Calculated properties

According to SevenNet-l3i5 (machine-learned potential), In₃PdIrNb₃ (No. 174) has a single-crystal elastic constant C44 of 39.46 GPa, a Hill-averaged Poisson ratio of 0.403, a longitudinal wave velocity of the polycrystalline aggregate of 4.234 km/s, a S-wave velocity of the polycrystalline material of 1.708 km/s and a Debye temperature ΘD from the average sound velocity of 216.4 K. At the PET-OMat-S (machine-learned potential) level, Ga₃NiPt₂Zr₃ (No. 189) shows a single-crystal elastic constant C44 of 89.77 GPa, a Hill-averaged Poisson ratio of 0.300, a longitudinal wave velocity of the polycrystalline aggregate of 4.850 km/s, a S-wave velocity of the polycrystalline material of 2.592 km/s and a Debye temperature ΘD from the average sound velocity of 333.8 K. According to MACE-MPA-0 (machine-learned potential), In₃PAs₂ (No. 164) has a single-crystal elastic constant C44 of 35.77 GPa, a Hill-averaged Poisson ratio of 0.314, a longitudinal wave velocity of the polycrystalline aggregate of 4.059 km/s, a S-wave velocity of the polycrystalline material of 2.113 km/s and a Debye temperature ΘD from the average sound velocity of 248.9 K. At the LDA level, AuSrBaP (No. 216) shows a single-crystal elastic constant C44 of 22.61 GPa, a Hill-averaged Poisson ratio of 0.278, a longitudinal wave velocity of the polycrystalline aggregate of 3.540 km/s, a S-wave velocity of the polycrystalline material of 1.963 km/s and a Debye temperature ΘD from the average sound velocity of 218.1 K. At the SevenNet-0 (machine-learned potential) level, Sc6FeSe2 (P-62m) shows a single-crystal elastic constant C44 of 30.67 GPa, a Hill-averaged Poisson ratio of 0.346, a longitudinal wave velocity of the polycrystalline aggregate of 4.909 km/s, a S-wave velocity of the polycrystalline material of 2.384 km/s and a Debye temperature ΘD from the average sound velocity of 295.1 K. According to optB88-vdW, Au₃RbSi (No. 160) has a single-crystal elastic constant C44 of 20.11 GPa, a Hill-averaged Poisson ratio of 0.363, a longitudinal wave velocity of the polycrystalline aggregate of 3.102 km/s, a S-wave velocity of the polycrystalline material of 1.437 km/s and a Debye temperature ΘD from the average sound velocity of 167.6 K. At the PET-OMAD-S (machine-learned potential) level, InSrP (No. 156) shows a single-crystal elastic constant C44 of 31.63 GPa, a Hill-averaged Poisson ratio of 0.218, a longitudinal wave velocity of the polycrystalline aggregate of 4.087 km/s, a S-wave velocity of the polycrystalline material of 2.453 km/s and a Debye temperature ΘD from the average sound velocity of 267.9 K. According to MACE-MPA-0 (machine-learned potential), RuLiO₃ (No. 161) has a single-crystal elastic constant C44 of 80.37 GPa, a Hill-averaged Poisson ratio of 0.298, a longitudinal wave velocity of the polycrystalline aggregate of 6.709 km/s, a S-wave velocity of the polycrystalline material of 3.599 km/s and a Debye temperature ΘD from the average sound velocity of 555.6 K. At the GGA-PBEsol level, ordered Be₃Cd₀.₅Hg₀.₅Te₄ (No. 216) shows a single-crystal elastic constant C44 of 35.07 GPa, a median optical transition energy of 4.620 eV, a Hill-averaged Poisson ratio of 0.280, a longitudinal wave velocity of the polycrystalline aggregate of 4.009 km/s, a S-wave velocity of the polycrystalline material of 2.216 km/s and a Debye temperature ΘD from the average sound velocity of 251.5 K. At the MACE-MPA-0 (machine-learned potential) level, ordered CdAuAs₀.₅Sb₀.₅ (No. 156) shows a single-crystal elastic constant C44 of 13.65 GPa and a Hill-averaged Poisson ratio of 0.449. According to PET-OMat-S (machine-learned potential), CdZn4SSe4 (R3m) has a single-crystal elastic constant C44 of 21.18 GPa, a Hill-averaged Poisson ratio of 0.305, a longitudinal wave velocity of the polycrystalline aggregate of 4.170 km/s, a S-wave velocity of the polycrystalline material of 2.209 km/s and a Debye temperature ΘD from the average sound velocity of 254.5 K. According to PET-MAD-S 1.6 (machine-learned potential), LaKTe₂ (No. 160) has a single-crystal elastic constant C44 of 11.92 GPa, a Hill-averaged Poisson ratio of 0.262, a longitudinal wave velocity of the polycrystalline aggregate of 3.079 km/s, a S-wave velocity of the polycrystalline material of 1.748 km/s and a Debye temperature ΘD from the average sound velocity of 169.7 K. According to PET-MAD-S 1.6 (machine-learned potential), AlGa₂ZnBa (No. 119) has a single-crystal elastic constant C44 of 50.26 GPa, a Hill-averaged Poisson ratio of 0.204, a longitudinal wave velocity of the polycrystalline aggregate of 4.273 km/s, a S-wave velocity of the polycrystalline material of 2.607 km/s and a Debye temperature ΘD from the average sound velocity of 305.2 K. According to PET-OMat-S (machine-learned potential), InNi₃Mg₂ (No. 166) has a single-crystal elastic constant C44 of 45.57 GPa, a Hill-averaged Poisson ratio of 0.307, a longitudinal wave velocity of the polycrystalline aggregate of 5.111 km/s, a S-wave velocity of the polycrystalline material of 2.698 km/s and a Debye temperature ΘD from the average sound velocity of 361.0 K. At the MACE-MPA-0+D3(BJ) (machine-learned potential) level, AlGaScN₃ (No. 156) shows a single-crystal elastic constant C44 of 106.6 GPa, a Hill-averaged Poisson ratio of 0.278, a longitudinal wave velocity of the polycrystalline aggregate of 8.747 km/s, a S-wave velocity of the polycrystalline material of 4.851 km/s and a Debye temperature ΘD from the average sound velocity of 754.4 K. At the PET-OMat-S (machine-learned potential) level, ZnPd₂CoSc₄ (No. 166) shows a single-crystal elastic constant C44 of 35.27 GPa, a Hill-averaged Poisson ratio of 0.332, a longitudinal wave velocity of the polycrystalline aggregate of 4.937 km/s, a S-wave velocity of the polycrystalline material of 2.475 km/s and a Debye temperature ΘD from the average sound velocity of 317.4 K. According to MACE-MPA-0 (machine-learned potential), TiCo2Al (P4/mmm) has a single-crystal elastic constant C44 of 102.3 GPa and a Hill-averaged Poisson ratio of 0.295. According to PET-OMAD-S+D3(BJ) (machine-learned potential), Ga₄YN₅ (No. 87) has a single-crystal elastic constant C44 of 90.20 GPa, a Hill-averaged Poisson ratio of 0.260, a longitudinal wave velocity of the polycrystalline aggregate of 6.860 km/s, a S-wave velocity of the polycrystalline material of 3.905 km/s and a Debye temperature ΘD from the average sound velocity of 593.7 K. According to EAM (force field), CoZr₂ (No. 139) has a single-crystal elastic constant C44 of 70.20 GPa, a Hill-averaged Poisson ratio of 0.343, a longitudinal wave velocity of the polycrystalline aggregate of 4.940 km/s, a S-wave velocity of the polycrystalline material of 2.417 km/s and a Debye temperature ΘD from the average sound velocity of 306.6 K. As measured, CoZr2 (I4/mcm) has a Debye temperature of 260 K (polycrystal, calorimetric, T^3 term of low-temperature specific heat at 9 T). As measured, CoZr2 (tetragonal CuAl2-type, I4/mcm) has a transverse speed of sound of 1.736 km/s (300 K, ultrasonic sound velocity). According to EAM (force field), PtPd2Au (P4/mmm) has a single-crystal elastic constant C44 of 60.46 GPa, a Hill-averaged Poisson ratio of 0.392, a longitudinal wave velocity of the polycrystalline aggregate of 4.050 km/s, a S-wave velocity of the polycrystalline material of 1.709 km/s and a Debye temperature ΘD from the average sound velocity of 231.8 K. At the SevenNet-0 (machine-learned potential) level, MgLaAsO (No. 129) shows a single-crystal elastic constant C44 of 32.55 GPa, a Hill-averaged Poisson ratio of 0.272, a longitudinal wave velocity of the polycrystalline aggregate of 4.702 km/s, a S-wave velocity of the polycrystalline material of 2.631 km/s and a Debye temperature ΘD from the average sound velocity of 320.7 K. According to EAM (force field), Pd₂CoFe (No. 156) has a single-crystal elastic constant C44 of 46.42 GPa, a Hill-averaged Poisson ratio of 0.361, a longitudinal wave velocity of the polycrystalline aggregate of 4.896 km/s, a S-wave velocity of the polycrystalline material of 2.280 km/s and a Debye temperature ΘD from the average sound velocity of 323.2 K. According to PET-MAD-S 1.6 (machine-learned potential), ordered Ba₀.₅Sr₀.₂₅Ca₀.₂₅ (No. 99) has a single-crystal elastic constant C44 of 11.43 GPa and a Hill-averaged Poisson ratio of 0.319. According to PET-OMat-S (machine-learned potential), In2BP2Sb (P3m1) (remark: doubtful: the cell is unstable against strain in DFT) has a single-crystal elastic constant C44 of 24.41 GPa, a Hill-averaged Poisson ratio of 0.414 and a HV (empirical estimate) of 1.410 GPa.